Calculated properties

When AgICl [C2/m] is calculated with HSE, the calculated minimum direct band gap is 0.50 eV, the calculated electronic band gap E<sub>g</sub> with SOC included is 0.14 eV and the calculated min. direct gap (incl. SOC) is 0.38 eV.

We ran HSE on reidite (zirconium orthosilicate) and found that its calculated minimum direct band gap is 6.08 eV and its calculated electronic band gap E<sub>g</sub> with SOC included is 5.97 eV. Experiment gives ZrSiO4 (amorphous) a band gap of 6.0 eV.

We ran HSE on Li2MnSiS4 [Pna21] and found that its calculated minimum direct band gap is 3.84 eV.

We ran PBE0 on cotunnite-type lead dibromide (structure relaxed with r2SCAN+rVV10) and found that its calculated minimum direct band gap is 4.85 eV. Measurements on it find an optical gap of 3.93 eV (8 K, two-photon excitation spectroscopy).

We ran HSE on TlPm(SO4)2 [C2/m] (remark: 4f levels left out) and found that its calculated minimum direct band gap is 6.75 eV.

When Pb2Ta2O7 [Cmc21] is calculated with HSE, the calculated minimum direct band gap is 4.20 eV and the calculated electronic band gap E<sub>g</sub> with SOC included is 3.87 eV.

When Sr<sub>2</sub>AlH<sub>7</sub> [C2/c] is calculated with HSE, the calculated minimum direct band gap is 4.37 eV, the theoretical density is 2.92 g cm⁻³ and the energy above the convex hull of competing phases is -22 meV/atom.

We ran HSE on Rb<sub>2</sub>PaI<sub>4</sub>Cl<sub>2</sub> [C2/m] and found that its calculated minimum direct band gap is 3.22 eV.

We ran HSE on Mg<sub>2</sub>AlSbN<sub>4</sub> [Pmn2<sub>1</sub>] and found that its calculated minimum direct band gap is 3.10 eV.

We ran r²SCAN on MgCd<sub>2</sub>S<sub>3</sub> [Cmc2<sub>1</sub>] and found that its calculated minimum direct band gap is 2.41 eV.

When Ba<sub>3</sub>Er<sub>2</sub>O<sub>5</sub>Br<sub>2</sub> [I4/mmm] is calculated with HSE (remark: 4f levels left out), the calculated minimum direct band gap is 5.25 eV.

We ran r2SCAN+U on LiCo2O4 [P2/m] and found that its calculated minimum direct band gap is 1.48 eV.

We ran HSE on CaAgBi [P6<sub>3</sub>mc] and found that its calculated minimum direct band gap is 0.17 eV.

When BaTeO4 [Pbcn] is calculated with HSE, the calculated minimum direct band gap is 4.27 eV.

We ran r2SCAN+rVV10 on Bi<sub>4</sub>HgSeS<sub>6</sub> [C2/m] and found that its calculated minimum direct band gap is 1.19 eV and its calculated electronic band gap E<sub>g</sub> with SOC included is 0.54 eV.

We ran HSE on Sr<sub>3</sub>Co<sub>2</sub>TaO<sub>9</sub> [C2] and found that its calculated minimum direct band gap is 1.28 eV and its calculated electronic band gap E<sub>g</sub> with SOC included is 1.18 eV.

When CuScSnTe3 [Cmcm] is calculated with HSE, the calculated minimum direct band gap is 1.16 eV, the calculated electronic band gap E<sub>g</sub> with SOC included is 0.38 eV and the calculated min. direct gap (incl. SOC) is 0.98 eV.

When Sr<sub>2</sub>TmTaO<sub>6</sub> [P2<sub>1</sub>/c] is calculated with HSE (remark: 4f levels left out), the calculated minimum direct band gap is 5.55 eV.

When Al<sub>2</sub>TeS<sub>2</sub> [I4<sub>1</sub>md] is calculated with HSE, the calculated minimum direct band gap is 3.63 eV, the calculated electronic band gap E<sub>g</sub> with SOC included is 3.44 eV and the calculated min. direct gap (incl. SOC) is 3.47 eV.

When C<sub>18</sub>H<sub>16</sub>BNO<sub>4</sub> [Cc] is calculated with HSE, the calculated minimum direct band gap is 3.15 eV and the calculated electronic band gap E<sub>g</sub> with SOC included is 3.15 eV.

When Cu<sub>2</sub>MgSnTe<sub>4</sub> [I-42m] is calculated with HSE, the calculated minimum direct band gap is 0.93 eV, the calculated electronic band gap E<sub>g</sub> with SOC included is 0.71 eV and the calculated min. direct gap (incl. SOC) is 0.71 eV.

We ran HSE on Cs<sub>2</sub>BaIn<sub>2</sub>Br<sub>6</sub> [C2/m] and found that its calculated minimum direct band gap is 3.25 eV and its calculated electronic band gap E<sub>g</sub> with SOC included is 3.22 eV.

When K2UB2O7 [C2/c] is calculated with HSE, the calculated minimum direct band gap is 4.25 eV, the calculated electronic band gap E<sub>g</sub> with SOC included is 4.06 eV and the calculated min. direct gap (incl. SOC) is 4.06 eV.

We ran HSE on Cs2Na3Br5 [C2/m] and found that its calculated minimum direct band gap is 5.24 eV, its calculated electronic band gap E<sub>g</sub> with SOC included is 5.12 eV and its calculated min. direct gap (incl. SOC) is 5.12 eV.